DFT results

Calculations on a statistically disordered mixed crystal of Ta2V0.917Mg0.083O6 (P4_2/mnm, #136) with HSE06 yield a calculated electronic band gap of 1.6 eV.

With HSE06, we obtain for dilead trioxide (P2_1/c, #14) a calculated electronic band gap of 2.1 eV.

Calculations on SrFeIrO6 (P312) with HSE06 yield a calculated electronic band gap of 1.4 eV.

With r2SCAN+U, we obtain for the lanthanum iron fluoride LaFeF6 (Fm-3m, #225) a calculated electronic band gap of 4.2 eV.

Calculations on CaLaTeSe (P4/mmm, #123) (superlattice with 1/1 periodicity) with r2SCAN+SOC yield a calculated electronic band gap of 0.0 eV.

Calculations on intermetallic Ba12Pt5In (C2/m, #12) with r2SCAN+rVV10 yield a calculated electronic band gap of 0.0 eV.

Calculations on brannerite-type zinc metavanadate (start: r²SCAN) with GW (G₀W₀@r2SCAN) yield a calculated electronic band gap of 4.0 eV. Experiment gives ZnV2O6 (C2/m) a band gap of 2.09 eV (powder, diffuse reflectance).

Calculations on Li8SnGeO8 (Amm2, #38) ([010]–[001] shear strain: +3%) with evGW@r2SCAN yield a calculated electronic band gap of 6.8 eV.

Calculations on the palladium chromium bromide PdCrBr6 (C2/m, #12) with HSE06 yield a calculated electronic band gap of 1.3 eV.

Calculations on the sodium dysprosium thulium telluride Na3DyTm2Te6 (C2/m, #12) with r2SCAN+rVV10 (remark: 4f levels left out) yield a calculated electronic band gap of 1.5 eV.

With r2SCAN, we obtain for Ca3C3Se (P-6m2, #187) a calculated electronic band gap of 1.4 eV.

With r2SCAN, we obtain for MnV2S4 (P-1) (remark: not the ground state) a calculated electronic band gap of 0.0 eV.

With r2SCAN+rVV10, we obtain for C6H12PN3 (R3m, #160) a calculated electronic band gap of 4.1 eV.

Calculations on a statistically disordered mixed crystal of Cd0.255Zn0.745S (F-43m, #216) with HSE06 yield a calculated electronic band gap of 2.9 eV.

Calculations on CdSc2S4 (Fd-3m) (on the r2SCAN structure) with HISS yield a calculated electronic band gap of 2.5 eV. Measurements on CdSc2S4 (Fd-3m) find a band gap of 2.3 eV (spinel).

With HSE06+D3, we obtain for thionyl difluoride (P2_1, #4) a calculated electronic band gap of 7.0 eV.

Calculations on the iron titanium sulfide FeTi3S6 (R-3, #148) with r2SCAN yield a calculated electronic band gap of 0.0 eV.

Calculations on the rubidium cobalt fluoride Rb2CoF4 (I4/mmm, #139) with HSE06 yield a calculated electronic band gap of 5.1 eV.

With HSE06, we obtain for intermetallic Zr6MnSn2 (P-62m, #189) (pressure: 8 GPa) a calculated electronic band gap of 0.0 eV.

With HSE06, we obtain for Rb2Mg3S4 (Ibam) a calculated electronic band gap of 4.3 eV.

Calculations on scheelite-type sodium rhenate(VII) with HSE06 yield a calculated electronic band gap of 5.0 eV.

With PBEsol, we obtain for intermetallic La4CuPdSn8 (Cm, #8) a calculated electronic band gap of 0.0 eV.

With HSE03, we obtain for intermetallic MoTa2W5 (Pm, #6) a calculated electronic band gap of 0.0 eV.

With HSE06, we obtain for the lithium vanadium bromide Li2VBr4 (Cmmm, #65) a calculated electronic band gap of 4.2 eV.

Calculations on RbKC2O2 (Cmcm, #63) (ε_[010] = +3%, uniaxial) with TASK yield a calculated electronic band gap of 4.9 eV.

With r2SCAN+U, we obtain for LaCrO3 (R-3c) a calculated electronic band gap of 3.0 eV. In experiments on LaCrO3 (orthorhombic, Pnma), the optical gap is 3.4 eV (optical measurement).

With HSE06+D3(BJ), we obtain for a 2D form of Mo2S2SeTe (Pm, #6) (number of layers: 1) a calculated electronic band gap of 1.8 eV.

With r2SCAN+rVV10, we obtain for C8H17N5O2 (P-1, #2) a calculated electronic band gap of 4.3 eV.

With r2SCAN, we obtain for intermetallic MgTiIr2 (Fm-3m, #225) a calculated electronic band gap of 0.1 eV.

Calculations on zinc telluride (P6_422, #181) ((11-20) plane strained biaxially by -3.6%) with LDA (remark: doubtful: the gap is so narrow that the bands may be crossed or inverted) yield a calculated electronic band gap of 0.1 eV. Measurements on unstrained ZnTe (F-43m) find a band gap of 2.28 eV (298 K).

Calculations on intermetallic BaPdAl9 (P6_3/mmc, #194) with r2SCAN yield a calculated electronic band gap of 0.0 eV.

With BLYP, we obtain for Ti2PtNiSi2 (R3m) (+2.4% uniaxial strain along [11-20], other dimensions held) a calculated electronic band gap of 0.8 eV.